Calculated properties

MnGaB (Cmmm) by PBEsol+DMFT => electronic heat capacity coefficient 6.993 mJ/(mol K²)
Ti₃Se₂Te₄ (P3̄m1), at the lattice parameters of Zr₃Se₂Te₄ by PBEsol+DMFT => electronic heat capacity coefficient 10.422 mJ/(mol K²)
FePd₂Se₂ (Ibam), under uniaxial strain of -2.4% in the [010] direction by PBEsol+DMFT => electronic heat capacity coefficient 8.160 mJ/(mol K²)
ScRu₂Bi(110) surface (Fm3̄m), 6.8 Å thin film by PBEsol+DMFT => electronic heat capacity coefficient 12.196 mJ/(mol K²)
LiNi₂Ge (Immm) by PBEsol+DMFT => electronic heat capacity coefficient 6.860 mJ/(mol K²)
VSn₃Se₈ (P3̄m1) by PBEsol+DMFT => electronic heat capacity coefficient 45.40 mJ/(mol K²)
CdSr₂RhO₅ (Immm), (001) plane strained biaxially by -2.25% by PBEsol+DMFT => electronic heat capacity coefficient 4.932 mJ/(mol K²)
ZrHf₄Co (P4/mmm), under uniaxial strain of -1.2% in the [001] direction by PBEsol+DMFT => electronic heat capacity coefficient 16.194 mJ/(mol K²)
CrB-type vanadium monoboride (VB) (Cmcm) by PBEsol+DMFT => electronic heat capacity coefficient 1.824 mJ/(mol K²)
SrRh₂B₂N (I4/mmm) by PBEsol+DMFT => electronic heat capacity coefficient 3.450 mJ/(mol K²)
Mo₂Ag₃Co₃ (Amm2) by PBEsol+DMFT => electronic heat capacity coefficient 26.408 mJ/(mol K²)
Zr₂TiIr₂In₃(010) surface (Amm2), 6.4 Å thin film by PBEsol+DMFT => electronic heat capacity coefficient 23.176 mJ/(mol K²)
VSn, slab cut parallel to the (101̄1) plane, thickness ≈ 8 Å, Ge substituted for the outermost Sn by PBEsol+DMFT => electronic heat capacity coefficient 4.902 mJ/(mol K²)
HfTiAg2 (P4mm) by PBEsol+DMFT => electronic heat capacity coefficient 6.104 mJ/(mol K²)
Fe₃SiTe₂ (P6₃/mmc) by PBEsol+DMFT => electronic heat capacity coefficient 88.20 mJ/(mol K²)
TiTaNbIr (F-43m) by PBEsol+DMFT => electronic heat capacity coefficient 7.888 mJ/(mol K²)
NiPtAu₂Ag₄ (Pc), SL with (m, n) = (2, 2) by PBEsol+DMFT => electronic heat capacity coefficient 16.512 mJ/(mol K²)
FeP (I41md) by PBEsol+DMFT => electronic heat capacity coefficient 11.612 mJ/(mol K²)
Rh₂Co₃(101̄1) surface (R3̄m), 4.5 Å thin film by PBEsol+DMFT => electronic heat capacity coefficient 114.10 mJ/(mol K²)
VPd₅ (Cmmm) by PBEsol+DMFT => electronic heat capacity coefficient 32.058 mJ/(mol K²)
palladium monotelluride (PdTe) (R3m) by PBEsol+DMFT => electronic heat capacity coefficient 2.288 mJ/(mol K²); vs experiment: PdTe (P63/mmc): Sommerfeld coefficient 6.3 mJ/(mol K²) (below 10 K, from the heat capacity, on a polycrystal)
infinite-layer CaCuO₂, [110] axis strained by +1.5%, remaining dimensions unchanged by PBEsol+DMFT => electronic heat capacity coefficient 3.936 mJ/(mol K²)
CoPd₂(100) surface (C2/m), 4.8 Å thin film by PBEsol+DMFT => electronic heat capacity coefficient 105.18 mJ/(mol K²)
V₂PdAuS₄ (P3̄m1) by PBEsol+DMFT => electronic heat capacity coefficient 11.984 mJ/(mol K²)